Simulation summary

r²SCAN gives WRu8 (I4/mmm) an average DOS within approximately ±0.2 eV of the Fermi level of 1.080 states/eV per atom, a polycrystalline shear modulus in the Voigt-Reuss-Hill approximation of 175.3 GPa, a Young's modulus (Voigt–Reuss–Hill average) of 447.0 GPa, an elastic modulus C11 of 607.3 GPa, an elastic modulus C12 of 131.3 GPa and an elastic modulus C13 of 254.8 GPa.

HSE predicts that orthorhombic iron monoboride (Cmcm) has an average DOS within approximately ±0.2 eV of the Fermi level of 0.300 states/eV per atom, a spin polarisation near the Fermi level of -15.97 % and a largest local magnetic moment (spin contribution) of 2.825 Bohr magnetons. When FeB (Pnma) is measured, the ordered moment is 1.1 μB (for Fe, 4 K, magnetisation).

HISS+SOC gives tetragonal ScSi4TaZr4 (P4/m) an average DOS within approximately ±0.2 eV of the Fermi level of 0.485 states/eV per atom.

AM05 gives monoclinic Si4TiZr3 (Pm) an average DOS within approximately ±0.2 eV of the Fermi level of 0.289 states/eV per atom.

r²SCAN predicts that the (10-10) hexagonal SnYbZn surface (P63mc) (slab thickness = 11.9 Å) (remark: doubtful) has an average DOS within approximately ±0.2 eV of the Fermi level of 2.844 states/eV per atom.

LDA predicts that cubic AuCuTaZn (F-43m) (keeping the HfAuCuZn lattice) has an average DOS within approximately ±0.2 eV of the Fermi level of 0.453 states/eV per atom and a Fermi velocity averaged over the Fermi surface of 4.614 10⁵ m/s.

LDA gives Pd7Sn (Fm-3m) an average DOS within approximately ±0.2 eV of the Fermi level of 1.247 states/eV per atom.

mBEEF predicts that orthorhombic AlInPSb (Pmmm) (keeping the InGaPSb lattice) has an average DOS within approximately ±0.2 eV of the Fermi level of 0.476 states/eV per atom.

r²SCAN gives NiCu2Zn (P4/mmm) an average DOS within approximately ±0.2 eV of the Fermi level of 0.264 states/eV per atom, a Fermi velocity averaged over the Fermi surface of 6.929 10⁵ m/s, an orientationally averaged unscreened plasma frequency of 5.975 eV, a ħω_p,ab of 6.599 eV, an intraband plasma frequency ωp (E ∥ c) of 4.473 eV and a directionally averaged resistivity–mean free path product of 11.38 10⁻¹⁶ Ω m².

GGA-PBEsol gives Rh2CuAl4 (P4/mmm) (remark: doubtful) an average DOS within approximately ±0.2 eV of the Fermi level of 0.392 states/eV per atom.

optB86b-vdW predicts that monoclinic C2Mo3 (C2/m) has an average DOS within approximately ±0.2 eV of the Fermi level of 0.557 states/eV per atom.

SCAN+rVV10 predicts that Tl2PBi (I-42d) has an average DOS within approximately ±0.2 eV of the Fermi level of 0.122 states/eV per atom.

HSEsol predicts that the (100) tetragonal NiRh surface (I41/amd) (slab thickness = 9.0 Å) (remark: doubtful: a missing or small moment may come from starting with too little spin, or none) has an average DOS within approximately ±0.2 eV of the Fermi level of 0.871 states/eV per atom.

HSE gives VCoNi2Si5 (Imm2) (remark: doubtful: the average over energy may be far from the value at the Fermi level itself, and can even change the other way) an average DOS within approximately ±0.2 eV of the Fermi level of 0.172 states/eV per atom.

PBEsol+SOC predicts that orthorhombic AlCoNiTi (Pmmm) has an average DOS within approximately ±0.2 eV of the Fermi level of 0.789 states/eV per atom.

rev-vdW-DF2 predicts that a sheet of NbSeTe (two layers, parallel, Se over a hollow) has an average DOS within approximately ±0.2 eV of the Fermi level of 0.999 states/eV per atom.